Simulation summary

Formula, Space group, System, Theory, Result, observed
C2H10BN, P21/c, -, HSE06+D3, a 6.866 Å; length of lattice vector b 5.702 Å; length of lattice vector c 11.96 Å; density 0.868 g cm⁻³; average nearest-neighbor distance ⟨dNN⟩ 1.116 Å; lattice angle β of the conventional cell 105.5 degrees, "a = 7.045, b = 5.837, c = 12.233 Å (single crystal, 150 K, single-crystal X-ray diffraction, on the paper's own axes)"
AlB5N5As, P-6m2, -, r2SCAN+D3(BJ), a 2.820 Å; length of lattice vector c 19.61 Å; density 2.779 g cm⁻³; average nearest-neighbor distance ⟨dNN⟩ 1.628 Å, -
Lu-Ni compound LuNi, Pnma, -, vdW-DF-cx, a 6.823 Å; length of lattice vector b 4.023 Å; length of lattice vector c 5.254 Å, -
Pb5SnS2Te4, Pm, "point defect Bi_Pb (site 3 of 5), substitution level 1/10", r2SCAN, a 7.705 Å; length of lattice vector b 4.507 Å; length of lattice vector c 10.97 Å; mean distance between the dopant and its 6 nearest neighbours 3.107 Å; ΔV/V (per-atom volumes) -0.671 %, -
SnSi5C6, R3, -3% [0001] uniaxial strain, r2SCAN, a 5.484 Å; length of lattice vector c 15.07 Å; density 4.205 g cm⁻³; average nearest-neighbor distance ⟨dNN⟩ 1.885 Å; shortest Si–X distance (X in the first shell) 1.851 Å; longest Si–X distance (X = first-shell neighbor) 1.955 Å, -
LuTaO4, I41/a, -, r2SCAN, a 5.147 Å; length of lattice vector c 10.81 Å; density 9.736 g cm⁻³; average nearest-neighbor distance ⟨dNN⟩ 1.954 Å; mean Lu–neighbor distance (8 nearest neighbors) 2.317 Å, LuTaO4 (phase not stated): density = 9.75 g/cm³
Ca3Sc3Sn2TaO14, P321, P = 3 GPa, HSE06, a 8.305 Å; length of lattice vector c 5.271 Å; density 4.733 g cm⁻³; average nearest-neighbor distance ⟨dNN⟩ 2.009 Å; shortest O–X distance (X in the first shell) 1.920 Å; longest O–X distance (X = first-shell neighbor) 2.029 Å, -
Li4RaSb2 (lithium radium antimonide), R-3m, under biaxial strain of -1% in the (0001) plane, HSE06, a 4.741 Å; length of lattice vector c 26.97 Å; density 4.719 g cm⁻³; average nearest-neighbor distance ⟨dNN⟩ 2.907 Å; shortest Sb–X distance (X in the first shell) 2.757 Å; longest Sb–X distance (X = first-shell neighbor) 3.003 Å, -
CaMg2Sb2 (calcium magnesium antimonide), P-3m1, -, PBEsol, a 4.642 Å; length of lattice vector c 7.465 Å; density 3.960 g cm⁻³; average nearest-neighbor distance ⟨dNN⟩ 2.920 Å, "a = 4.66, c = 7.58 Å (Al2CaSi2 type, X-ray diffraction), density = 3.95 g/cm³ (Al2CaSi2 type, direct density measurement)"
Ca2BiI, R-3m, -, r2SCAN, a 4.690 Å; length of lattice vector c 22.70 Å; density 4.793 g cm⁻³; average nearest-neighbor distance ⟨dNN⟩ 3.225 Å, -
rutile SnO2, P42/mnm, -, optB88-vdW, a 4.801 Å; length of lattice vector c 3.239 Å, "a = 4.737, c = 3.186 Å (tetragonal)"
carbon, Fd-3m, +2.4% [111] uniaxial strain, r2SCAN, a 3.590 Å; density 3.451 g cm⁻³; average nearest-neighbor distance ⟨dNN⟩ 1.546 Å; shortest C–X distance (X in the first shell) 1.546 Å; longest C–X distance (X = first-shell neighbor) 1.580 Å; mean transverse normal strain -0.100 %, "unstrained C (diamond, Fd-3m): a = 3.567 Å (298 K, natural specimen, X-ray diffraction), density = 3.5 g/cm³ (CVD)"
selenium disulfide, C2, -, r2SCAN+D3(BJ), a 7.702 Å; length of lattice vector c 4.595 Å; density 3.098 g cm⁻³; average nearest-neighbor distance ⟨dNN⟩ 2.109 Å; lattice angle β of the conventional cell 91.16 degrees; shortest Se–X distance (X in the first shell) 2.234 Å, -
Ca2RhZnO6 (calcium rhodium zinc oxide), C2/m, P = 5 GPa, r2SCAN, a 9.313 Å; length of lattice vector b 5.377 Å; length of lattice vector c 5.484 Å; density 5.100 g cm⁻³; average nearest-neighbor distance ⟨dNN⟩ 1.998 Å; shortest Rh–X distance (X in the first shell) 1.914 Å, -
K2TaNbO6 (potassium tantalum niobium oxide), Imm2, -, r2SCAN, a 5.675 Å; length of lattice vector b 7.960 Å; length of lattice vector c 5.687 Å; density 5.793 g cm⁻³; average nearest-neighbor distance ⟨dNN⟩ 2.095 Å, -
NaSr2AcTe2Se2, P2/m, +1% [010] uniaxial strain, r2SCAN, a 7.944 Å; length of lattice vector b 4.600 Å; length of lattice vector c 7.987 Å; density 5.112 g cm⁻³; average nearest-neighbor distance ⟨dNN⟩ 3.187 Å; shortest Se–X distance (X in the first shell) 3.183 Å, -